DFT results

formula & symmetry & case & theory & remark & result \\
\hline
trigonal Br2 Ge1 La2 & P-3m1 & - & r²SCAN+rVV10 shifted to the HSE06 gap & - & long-wavelength limit of the optical refractive index n_∞ 3.26; high-frequency dielectric constant 10.6; optical constant n at 589 nm 2.73; optical anisotropy Δn in the long-wavelength limit 0.730; birefringence (λ = 589 nm) 0.847; direct absorption edge (α = 1 μm⁻¹) 0.81 eV \\
Ga/GaP(100) Schottky contact & - & - & r²SCAN with HSE06 band edges & this method failed a lab check: a barrier's change between two contacts on one III–V crystal; this method failed a lab check: a barrier's change between two nitrides or other such compounds on Si or Ge & φ_Bn 1.30 eV; φ_Bp 0.935 eV \\
Ti2Pd3Au3 & R32 & - & DFT (r2SCAN) & - & DOS at E_F 0.41 per eV per atom \\
cubic S3 Se1 Zn4 & P-43m & Al_Zn, in the growth that favours it most & r²SCAN with HSE06 band edges & - & defect formation energy at the valence band maximum (q = +1) -1.80 eV; defect formation energy at the valence band maximum (q = 0) 1.20 eV; defect formation energy at the valence band maximum (q = -1) 4.52 eV \\
orthorhombic Bi1 Ge4 Te5 & Immm & - & DFT (r2SCAN) & - & current spin polarization (I_maj − I_min)/(I_maj + I_min) 0.00 %; smallest principal value of the plasma frequency tensor 3.67 eV; ħω_p (largest principal component) 4.68 eV; ρλ 23.9 10⁻¹⁶ Ω m²; ρλ along the best axis 20.1 10⁻¹⁶ Ω m²; resistivity times electron mean free path along the axis where the product is largest 26.6 10⁻¹⁶ Ω m² \\
orthorhombic Al4 Co1 Cu1 Y2 & Amm2 & - & DFT (r2SCAN) & - & cell volume per atom 18 A^3/atom \\
tetragonal In2 Te4 Zn1 & I-4 & - & r²SCAN+rVV10 & - & centroid of the occupied Te 5s PDOS (E_VBM = 0) -10.84 eV; number of 5p electrons per tellurium atom in filled states 4.5; centroid of the occupied Te 5p PDOS (E_VBM = 0) -2.24 eV \\
trigonal Gd3O(CO3)3(OH) & P31c & - & PBEsol ΔSCF, scaled to measurement & - & estimated E_abs (Ce³⁺, lowest 4f→5d) 3.74 eV \\
monoclinic Ba12 In1 Pt5 & C2/m & - & r²SCAN+rVV10 & - & number of 5p electrons per indium atom in filled states 3.1; In 5p-band center vs. E_F (occupied states) -0.79 eV \\
Ni3MnO6 & R3 & - & hybrid DFT (HSE06) & - & E_f -1.3 eV/atom \\
tetragonal Ba2 Ga1 O6 Ta1 & P4/mmm & - & DFT-PBEsol & doubtful & hole conductivity effective mass (directional harmonic mean) 1.406 m_e \\
cubic Ca1 P12 Ru4 & Im-3 & - & DFT (r2SCAN) & - & cell volume per atom 15 A^3/atom \\
triclinic Bi4 O11 Ta2 & P-1 & Cl_O, site 2i at 0.09 0.61 0.12 & r²SCAN with HSE06 band edges & - & (+/-) charge transition level above the VBM 3.06 eV; (+/-) charge transition level below the CBM 1.00 eV \\
monoclinic Ba5 I5 Rh1 & C2/m & - & r²SCAN+rVV10 & - & number of 5p electrons per barium atom in filled states 6.0; Ba 5p-band center vs. E_F (occupied states) -15.01 eV; number of 4d electrons per rhodium atom in filled states 9.0; Rh 4d-band center vs. E_F (occupied states) -2.33 eV; number of 5p electrons per iodine atom in filled states 5.7; I 5p-band center vs. E_F (occupied states) -5.20 eV \\
triclinic C10H14O5 & P-1 & - & r²SCAN+rVV10 & - & shear elastic modulus 6.8 GPa; modulus of elasticity in tension 17.7 GPa; Poisson coefficient 0.29; ρ 1.44 g/cc; bulk modulus 12.4 GPa; elastic anisotropy (universal index) 2.2 \\
rhombohedral Ge1 Mn2 Ni3 & R-3m & - & DFT (r2SCAN) & - & ħω_p 2.82 eV; Fermi-surface rms average of v_F 2.45 ×10⁵ m/s; resistivity–mean free path product (ρλ) 17.6 ×10⁻¹⁶ Ω m²; lowest plasma frequency ω_p 2.48 eV; maximum plasma frequency 3.41 eV; resistivity–mean free path product along the best axis 13.1 ×10⁻¹⁶ Ω m² \\
rhombohedral Al1 Cu1 P2 Se6 & R3 & Br_Se, site 9b at 0.01 0.35 0.15, in the growth that favours it most & r²SCAN+rVV10 with HSE06 band edges & - & formation energy ΔE_f with the Fermi level at the center of the bandgap 1.34 eV \\
RuNiMgGa & F-43m & - & HISS & - & lowest Γ-point phonon frequency excluding acoustic modes (imaginary reported as negative) 208.3 cm⁻¹ \\
tetragonal Ga2 Ir4 Mg1 Zn1 & P4/mmm & - & DFT (r2SCAN) & - & cell volume per atom 14 A^3/atom \\
tetragonal As2 Eu1 Pt2 & P4/nmm & - & DFT (r2SCAN) & - & ħω_p 3.31 eV; Fermi-surface rms average of v_F 3.42 ×10⁵ m/s; resistivity–mean free path product (ρλ) 18.8 ×10⁻¹⁶ Ω m²; lowest plasma frequency ω_p 2.36 eV; maximum plasma frequency 3.70 eV; resistivity–mean free path product along the best axis 15.1 ×10⁻¹⁶ Ω m² \\
tetragonal Au1 Pd12 Sn3 & P4/mmm & - & DFT (r2SCAN) & - & calculated band gap 0.0 eV \\
D022 NbAl3 & I4/mmm & Nb 3d XPS peak, reference: niobium, in space group 229 & DFT (r2SCAN) & - & binding energy E_B (E_F = 0) 202.80 eV; binding energy shift ΔE_B 0.50 eV; initial-state contribution to the core-level shift 0.36 eV; screening correction to the initial-state core-level shift 0.14 eV \\
monoclinic Ag2 Cl8 Na1 Pd1 & P2/m & - & DFT (r2SCAN) & - & net magnetic moment μ 0.0 μB per atom \\
orthorhombic Al1 As2 Cs2 Li1 & Ibam & - & r²SCAN+rVV10 & - & formation energy relative to the convex hull 0.0 meV atom⁻¹; atomization energy per atom 2.98 eV/atom; ρ 4.37 g/cc \\
monoclinic Na1 S4 Si1 Sr4 & C2 & - & hybrid DFT (HSE06) & - & calculated band gap 1.4 eV \\
CsGaS2-mC16 & C2/c & - & r²SCAN+rVV10 & - & elastic stiffness constant C46 -2.7 GPa \\
monoclinic NiP2 & - & at 600 K & DFT (r2SCAN) & - & grain-interior phonon thermal conductivity parallel to a at 100 nm grain size 8.1 W/(m K); b-axis κ_ph within one 100 nm crystallite 14 W/(m K); c-axis lattice thermal conductivity of a single 100 nm grain 16 W/(m K) \\
tetragonal Bi1 Ni2 Sc5 & I4/mcm & - & the RPA on a reaction (on r²SCAN's orbitals) & - & RPA energy release (−ΔE) for the H2 uptake reaction 2.12 eV per molecule \\
hexagonal Be3 O4 Sr1 & P-62c & N_O, site 6g at 0.33 0 0 & r²SCAN with HSE06 band edges & - & PL band width W(300 K) for electron capture by the 0 state 0.80 eV \\
trigonal C2 Hf1 Ta3 & P-3m1 & - & PBEsol+DMFT at 600 K with a fixed double counting, paramagnetic & - & band gap of the paramagnetic state from DMFT 0.0 eV; DMFT mass enhancement 1.04; coefficient of the T-linear electronic heat capacity per formula unit in DMFT 5.8 mJ/(mol K²); largest equal-time local moment along one axis in DMFT 1.64 μ_B; maximum persistent local magnetic moment along one axis in the paramagnetic state (DMFT) 0.05 μ_B \\
monoclinic Ag1 Ba1 Cr1 Te3 & P21/m & - & r²SCAN+rVV10 & - & closest Cr–Te contact distance 2.72 Å; closest Ag–Te contact distance 2.80 Å; closest Ba–Te contact distance 3.47 Å \\
trigonal Hf1 S4 Se2 Sn2 & P-3m1 & - & rev-vdW-DF2 & - & strong-absorption edge at α = 10 × 10⁴ cm⁻¹ 1.885 eV; R at 589 nm 36.55 %; optical constant n at 589 nm 3.891; optical extinction coefficient at a wavelength of 589 nm 0.777; optical constant n at 193 nm 1.643; optical extinction coefficient at a wavelength of 193 nm 2.385 \\